crystal; space group; system; experiment; functional; result
C2H8Cl3CuN; C2/c, No. 15; -; -; r2SCAN+rVV10; "C 2p orbital occupancy per atom 3.1; C 2p-band center vs. VBM (occupied states) -5.19 eV; Cl 3p orbital occupancy per atom 5.6; Cl 3p-band center vs. VBM (occupied states) -2.07 eV"
BiLaO3; Pnma, No. 62; temperature: 600 K; -; r2SCAN; "phonon frequency below which 50% of the heat is carried 50 cm^-1; phonon frequency below which 90% of the heat is carried 219 cm^-1"
Al2Mg7Ba3; R-3m, No. 166; -; -; r2SCAN; "wavelength of the dip in reflectivity 620 nm; reflectivity at the bottom of the spectral dip 60 %"
TiC on 4H-SiC(0001); -; -; -; r2SCAN; interfacial energy γ 1.15 J/m²
InScN2; I4_1/amd, No. 141; biaxial ε_∥ = +1.5%, (001) plane; -; HSE06; theoretical minimum direct energy gap 2.817 eV
Bi2WO6; C2/m; holes; -; HSE06+SOC; "Seebeck coefficient at 300 K and a carrier concentration of 1e+18 cm⁻³ 682 μV K⁻¹; Seebeck coefficient at 300 K and a carrier concentration of 1e+19 cm⁻³ 483 μV K⁻¹; Seebeck coefficient at 300 K and a carrier concentration of 1e+20 cm⁻³ 284 μV K⁻¹; Seebeck coefficient at 300 K and a carrier concentration of 1e+21 cm⁻³ 86 μV K⁻¹"
Ga4Cr2Sc; I4/mmm, No. 139; -; -; r2SCAN; "plasma energy ħω_p 3.01 eV; rms band velocity at the Fermi level 4.12 ×10⁵ m/s; ρλ 22.9 ×10⁻¹⁶ Ω m²; lowest Drude plasma frequency 2.61 eV; largest principal plasma frequency 3.19 eV; ρλ along the most favorable axis 21.0 ×10⁻¹⁶ Ω m²"
TaCu3Te2Se2; Cmm2, No. 35; free carriers (electrons); -; HSE06+SOC; "Seebeck coefficient at 300 K and a carrier concentration of 1e+18 cm⁻³ -587 μV K⁻¹; Seebeck coefficient at 300 K and a carrier concentration of 1e+19 cm⁻³ -392 μV K⁻¹; Seebeck coefficient at 300 K and a carrier concentration of 1e+20 cm⁻³ -218 μV K⁻¹; Seebeck coefficient at 300 K and a carrier concentration of 1e+21 cm⁻³ -74 μV K⁻¹"
Mo2Ta; Cmme, No. 67; -; -; PBEsol; "electron-phonon interaction constant lambda 0.308; average distance an electron travels between collisions at 300 K 13.89 nm"
Ga2NiSc; Cmcm, No. 63; -; volume = 15.59 Å³/atom (diffraction); r2SCAN; volume per atom 15.3 Å³ per atom
Ga4NP2As; Cm, No. 8; -; -; SevenNet-0 (machine-learned potential); lowest ω_opt(Γ) (< 0 if imaginary) 71.66 cm^-1
CdNi2TeO6; R3; -; -; r2SCAN+U; "m_n* parallel to the (001) plane 0.34 m_e; electron effective mass along [001] 0.33 m_e"